Computed values

[r²SCAN+rVV10] orthorhombic Ga2Se3 (space group Imm2): frequency-pressure slope of the highest phonon mode = 4.1 cm-1/GPa, −∂ln ν/∂ln V for the topmost phonon mode = 0.53, lowest mode gamma of vibrations at 50 cm-1 or higher = 0.1, bulk modulus B = 37 GPa [measured: Ga2Se3 (Cc): bulk modulus = 51 GPa (powder, high-pressure X-ray diffraction)]
[r²SCAN] ScFe2Si2 (space group Pbcm): frequency-pressure slope of the highest phonon mode = 5.5 cm-1/GPa, −∂ln ν/∂ln V for the topmost phonon mode = 1.64, lowest mode gamma of vibrations at 50 cm-1 or higher = 0.9, bulk modulus B = 146 GPa
[r²SCAN] TbIr2B2 (space group Fddd): frequency-pressure slope of the highest phonon mode = 6.1 cm-1/GPa, −∂ln ν/∂ln V for the topmost phonon mode = 1.53, lowest mode gamma of vibrations at 50 cm-1 or higher = 0.06, bulk modulus B = 209 GPa
[r²SCAN] BiGaO3 (space group Pcca): frequency-pressure slope of the highest phonon mode = 4.7 cm-1/GPa, −∂ln ν/∂ln V for the topmost phonon mode = 0.57, lowest mode gamma of vibrations at 50 cm-1 or higher = -3.6, bulk modulus B = 89 GPa
[r²SCAN+rVV10] Sn7Te10 (space group R-3m): frequency-pressure slope of the highest phonon mode = 0.9 cm-1/GPa, −∂ln ν/∂ln V for the topmost phonon mode = 0.20, lowest mode gamma of vibrations at 50 cm-1 or higher = -0.1, bulk modulus B = 31 GPa
[r²SCAN] BaCaSi (space group Pnma): frequency-pressure slope of the highest phonon mode = 8.3 cm-1/GPa, −∂ln ν/∂ln V for the topmost phonon mode = 1.20, lowest mode gamma of vibrations at 50 cm-1 or higher = 0.2, bulk modulus B = 33 GPa
[r²SCAN+rVV10] Ga2Te5 (digallium pentatelluride) (space group I4/m): frequency-pressure slope of the highest phonon mode = 3.8 cm-1/GPa, −∂ln ν/∂ln V for the topmost phonon mode = 0.37, lowest mode gamma of vibrations at 50 cm-1 or higher = 0.2, bulk modulus B = 23 GPa
[r²SCAN] Zn4Se3S (space group P-43m): frequency-pressure slope of the highest phonon mode = 7.3 cm-1/GPa, −∂ln ν/∂ln V for the topmost phonon mode = 1.74, lowest mode gamma of vibrations at 50 cm-1 or higher = -1.2, bulk modulus B = 68 GPa
[r²SCAN] Gd3BiO7 (space group Cmcm): frequency-pressure slope of the highest phonon mode = 5.8 cm-1/GPa, −∂ln ν/∂ln V for the topmost phonon mode = 1.27, lowest mode gamma of vibrations at 50 cm-1 or higher = -0.2, bulk modulus B = 153 GPa
[r²SCAN] Zr4N3 (space group C2/m): frequency-pressure slope of the highest phonon mode = 3.9 cm-1/GPa, −∂ln ν/∂ln V for the topmost phonon mode = 1.52, lowest mode gamma of vibrations at 50 cm-1 or higher = 0.7, bulk modulus B = 209 GPa
[r²SCAN+rVV10] In2BiSb (space group I-42d): frequency-pressure slope of the highest phonon mode = 6.5 cm-1/GPa, −∂ln ν/∂ln V for the topmost phonon mode = 1.57, lowest mode gamma of vibrations at 50 cm-1 or higher = 1.2, bulk modulus B = 42 GPa
[r²SCAN] TiCu2P (space group I4_1/amd): frequency-pressure slope of the highest phonon mode = 3.8 cm-1/GPa, −∂ln ν/∂ln V for the topmost phonon mode = 1.74, lowest mode gamma of vibrations at 50 cm-1 or higher = 1.74, bulk modulus B = 167 GPa